When HfCdRbF₇ in No. 63 is calculated with HSE06, the calculated min. direct gap is 7.44 eV.
When GaAgP₂O₇ in No. 14 is calculated with HSE06, the calculated min. direct gap is 4.94 eV and the calculated band gap in the presence of spin-orbit coupling is 4.87 eV.
When ordered Ga₀.₅Al₀.₅Se in No. 140 is calculated with HSE06, the calculated min. direct gap is 0.68 eV and the calculated band gap in the presence of spin-orbit coupling is 0.58 eV.
We ran HSE06 on AlLi₃Cs₂O₄ in No. 72 and found that its calculated min. direct gap is 5.70 eV and its calculated band gap in the presence of spin-orbit coupling is 5.70 eV.
We ran HSE06 on PtCs₂I₄Cl₂ in No. 136 and found that its calculated min. direct gap is 1.56 eV.
When MgCu₂SiSe₂S₂ in No. 31 is calculated with HSE06, the calculated min. direct gap is 2.43 eV, the calculated band gap in the presence of spin-orbit coupling is 2.41 eV, the mass density is 4.06 g/cm^3 and the energy relative to competing phases is 12 meV/atom.
When Sr22Nb10O47 in P1 is calculated with HSE06, the calculated min. direct gap is 4.22 eV and the calculated band gap in the presence of spin-orbit coupling is 4.14 eV.
When diamond (carbon) (geometry optimized with r2SCAN) is calculated with G0W0 from r2SCAN, the calculated min. direct gap is 7.65 eV. Experiment gives it a smallest direct gap of 7.2 eV (diamond, 298 K).
We ran HSE06 on MgZnTe2 in P3m1 and found that its calculated min. direct gap is 1.88 eV and its calculated band gap in the presence of spin-orbit coupling is 1.63 eV.
We ran HSE06 on C₂H₆AuO₂PS₂ in No. 2 and found that its calculated min. direct gap is 3.26 eV, its calculated band gap in the presence of spin-orbit coupling is 3.08 eV and its calculated direct band gap with SOC is 3.08 eV.
When Mo₂SmTlO₈ in No. 126 is calculated with HSE06 (remark: 4f levels left out), the calculated min. direct gap is 4.58 eV, the calculated band gap in the presence of spin-orbit coupling is 4.51 eV and the calculated direct band gap with SOC is 4.53 eV.
We ran G0W0 from PBE on rock-salt potassium fluoride (geometry optimized with r2SCAN) and found that its calculated min. direct gap is 10.37 eV. Experiment gives it a band gap of 10.9 eV.
When rhombohedral neodymium aluminate is calculated with r2SCANh (remark: 4f levels left out), the calculated min. direct gap is 5.65 eV.
We ran HSE06 on NaCuZrSe3 in Pnma and found that its calculated min. direct gap is 1.04 eV and its calculated band gap in the presence of spin-orbit coupling is 1.02 eV. Experiment gives it a band gap of 1.0 eV (powder, diffuse reflectance).
We ran HSE06 on PdCuO₂ in No. 47 and found that its calculated min. direct gap is 1.20 eV.
When RbLaNb6Cl18 in R3 is calculated with r2SCAN+rVV10, the calculated min. direct gap is 1.22 eV.